Q: What does HSE give for Ag3SbCl8 in C222?
A: The computed minimum direct band gap is 1.44 eV, the computed band gap with SOC is 1.37 eV and the computed smallest same-k valence-to-conduction gap with SOC is 1.44 eV.

Q: What does HSE give for LaNb3O9 in Pnma?
A: The computed minimum direct band gap is 3.59 eV.

Task: estimate the HSE06+D3 result for ilmenite-type TlSbO3 in R-3.
Answer: computed minimum direct band gap 3.60 eV, crystallographic density Dx 7.28 g/cm³ and ΔE vs. competing phases -86 meV atom⁻¹

Q: What does HSE give for CaCeAs2 in R-3m?
A: The computed minimum direct band gap is 1.51 eV and the computed band gap with SOC is 1.00 eV.

Q: What does HSE give for Rb3SmP2S8 in P2_1 (remark: 4f levels left out)?
A: The computed minimum direct band gap is 3.15 eV and the computed band gap with SOC is 3.14 eV.

Task: estimate the TASK result for RuIn3 in P42/mnm (on the r2SCAN structure).
Answer: computed minimum direct band gap 0.91 eV

Task: estimate the HSE result for Li4MgZr3N6 in Cm.
Answer: computed minimum direct band gap 3.38 eV and computed band gap with SOC 2.88 eV

Task: estimate the HSE result for C8H11N3O4 in P2_1.
Answer: computed minimum direct band gap 4.03 eV and computed band gap with SOC 3.93 eV

Task: estimate the GW (G₀W₀@r2SCAN) result for MnSO4 (manganese(II) sulfate) in Cmcm.
Answer: computed minimum direct band gap 7.40 eV, computed band gap with SOC 7.11 eV, quasiparticle residue at the top of the valence band 0.78 and Z(CBM) 0.83

Q: What does HSE give for Na3Ag3CdBr8 in R-3m?
A: The computed minimum direct band gap is 3.62 eV and the computed band gap with SOC is 3.49 eV.

Task: estimate the HSE result for SrCoPuO5 in C2/c.
Answer: computed minimum direct band gap 2.11 eV

Task: estimate the HSE result for NiAs-type BaO in P63/mmc.
Answer: computed minimum direct band gap 3.84 eV and computed band gap with SOC 3.80 eV
In experiments on BaO (Fm-3m), the band gap is 3.9 eV. In experiments on BaO (NaCl type, Fm-3m), the smallest direct gap is 3.98 eV (single crystal, 2 K, direct gap at X point).

Task: estimate the HSE result for CuMnGaO4 in P4_122.
Answer: computed minimum direct band gap 0.89 eV

Task: estimate the HSE result for CuAuF6 in R-3.
Answer: computed minimum direct band gap 1.45 eV and computed band gap with SOC 1.21 eV

Task: estimate the HSE result for Y3IrO7 in Cmcm.
Answer: computed minimum direct band gap 1.73 eV

Q: What does r2SCAN+D4 give for Sr4V2O4(Se2O5)(SeO3)4 in Fdd2?
A: The computed minimum direct band gap is 2.98 eV.
Experimentally, it has a band gap of 2.66 eV (powder, UV-vis diffuse reflectance).